Calculated properties

Ca1 Pd1 Zn1 [C2/m] by r²SCAN => Pd 4d orbital occupancy per atom 9.7, occupied Pd 4d band centre relative to EF -3.02 eV, Zn 3d orbital occupancy per atom 10, occupied Zn 3d band centre relative to EF -7.40 eV
magnesium metasilicate ilmenite, -1.5% (11-20) biaxial strain by rigid-ion Morse (force field) => strain-induced change in total energy 4.289 meV/atom, avg. in-plane stress (+ = tension) -5.156 GPa
Ir2 O8 Ta1 V1 [Immm], +1% (001) biaxial strain by r²SCAN (remark: without LO-TO splitting) => highest Γ-point phonon frequency 811 1/cm
Li4 O6 Rh1 Sn1 [C2] by r²SCAN shifted to the HSE06 gap => computed absorption onset energy minus bandgap 0.04 eV, photon energy at which the direct absorption coefficient reaches 10 μm⁻¹ 1.95 eV, η_max of an ideal 0.5 μm thick solar cell (direct transitions only) 20.8 %
KBr(100) (Fm-3m)/Te2SO7(010) (Pmn2_1) junction by r²SCAN+rVV10 => W_sep 0.131 J m-2, shortest interfacial contact distance 3.04 Å, interfacial dipole energy -0.0992 eV
calcite-type scandium borate by r²SCAN => rate of change of the top mode's frequency with pressure 4.6 cm-1/GPa, Gruneisen parameter of the highest phonon mode 0.63, γ_min for phonon modes with ω ≥ 50 cm-1 -1.43, K0 170 GPa [measured: bulk modulus = 166 GPa (synchrotron powder XRD in a diamond anvil cell at room temperature)]
Ga1 In1 Sc1 Zr1 [P4mm] by r²SCAN => absorption cross section per particle volume (C_abs/V) for a small sphere immersed in water, 400 to 700 nm 14 μm²/μm³, absorption cross section per particle volume (C_abs/V) for a small sphere immersed in water, 700 to 1350 nm 6.3 μm²/μm³
Ca2 Cl8 Mn1 Sn1 [P2/m] by r²SCAN+U+rVV10 => antiferromagnetic transition temperature 1.4 K, mean-field transition temperature TMF 2.0 K, Weiss temperature -1.9 K, spin wave (SW) bandwidth WSW 0.22 meV
As4 Mn1 Ru1 [P2/m] by r²SCAN => closest As–As contact distance 2.47 Å, shortest Ru–As bond length 2.47 Å, shortest Mn–As bond length 2.48 Å
Al1 Fe2 Pt1 [P4/mmm] by r²SCAN => cell volume per atom 13.3 Å³ per atom
ordered Ta2.5Nb1.5Au [Amm2] by r²SCAN => cell volume per atom 17.8 Å³ per atom
Pd5Pt2Ag2 [P-1] by r²SCAN => elastic stiffness constant C45 2.9 GPa, elastic stiffness constant C46 -22.3 GPa, elastic stiffness constant C56 -0.3 GPa
Br2 Cl4 Li2 Re1 [P-1] by r²SCAN+rVV10 (remark: not the ground state) => magnetic moment 0.33 μB/atom
Am1 Bi1 Ca1 O6 Sr1 [P-1] by r²SCAN => magnitude of CQ(Ca) 3.70 MHz, highest pure quadrupole resonance frequency of calcium 0.779 MHz
ordered Zr0.5Ti0.5SeS [P2/m] by rev-vdW-DF2 => cell volume per atom 22.0 Å³ per atom
B1 Ca2 N2 [I4/mmm] by r²SCAN (remark: metallic, and in good metals electrons carry most of the heat) => bulk-to-shear modulus ratio 4.58, compressional wave velocity 6.10 km s⁻¹, speed of sound (transverse waves) 2.51 km s⁻¹, average acoustic velocity 2.84 km s⁻¹, characteristic Debye temperature Θ 322 K, minimal lattice thermal conductivity (k_min) 0.90 W/mK
Cd1 Cu1 O6 Se2 [P2_1/c] by r²SCANh => site-resolved spin magnetic moment of Cu 0.73 μ_B
Be3 Te4 Zn1 [P-43m] by r²SCAN => bulk elastic modulus 57 GPa
wurtzite beryllium oxide, C_i diffusion, charge state -2 by HSE => barrier to long-range migration in three dimensions 1.64 eV
Sc4C3(100) (I-43d)/ScN(100) (Fm-3m) junction by r²SCAN+rVV10 => shortest interfacial contact distance 2.10 Å
ordered CdTe0.25Se0.75 [P-43m], p-type conduction by HSE06+SOC => S (600 K, doping 1e+18 cm⁻³) 589 μV/K, S (600 K, doping 1e+19 cm⁻³) 392 μV/K, S (600 K, doping 1e+20 cm⁻³) 205 μV/K, S (600 K, doping 1e+21 cm⁻³) 77 μV/K
La2MoO6 [I-42m], at 12 GPa by HSE06+BSE (remark: doubtful) => electron–hole binding energy of the lowest direct excitonic state 1.056 eV
Cl12 Co1 Sc7 [R-3], p-type conduction by r²SCAN+SOC (remark: The undoped crystal's own electrons and holes change the coefficient by 10 μV/K or more up to 10¹⁹ per cm³ at 300 K, up to 10²¹ at 600 K and up to 10²¹ at 900 K, and the second set's often at heavier doping and lower temperature too. Those values hang on the gap, and on giving electrons and holes the same relaxation time. r2SCAN usually makes a gap too narrow. HSE06 gives these bands a gap of 0.65 eV) => S (300 K, doping 1e+18 cm⁻³) 356 μV/K, S (300 K, doping 1e+19 cm⁻³) 393 μV/K, S (300 K, doping 1e+20 cm⁻³) 329 μV/K, S (300 K, doping 1e+21 cm⁻³) 140 μV/K
body-centered cubic vanadium(100) surface, top layer V, then V by r²SCAN => V surface-atom displacement along the outward normal, referenced to the slab center -0.17 Å